DFT results

1. Sc5GeSb2 (space group Pnma): r²SCAN average QTAIM charge of Sc 1.28 e, average QTAIM charge of Ge -2.37 e, average QTAIM charge of Sb -2.01 e
2. chromium trichloride (space group C2/m, no. 12): B3LYP (remark: it relaxed far from the starting structure) calculated bandgap 4.21 eV [observed: optical gap 3.1 eV (monoclinic layered, optical transmission)]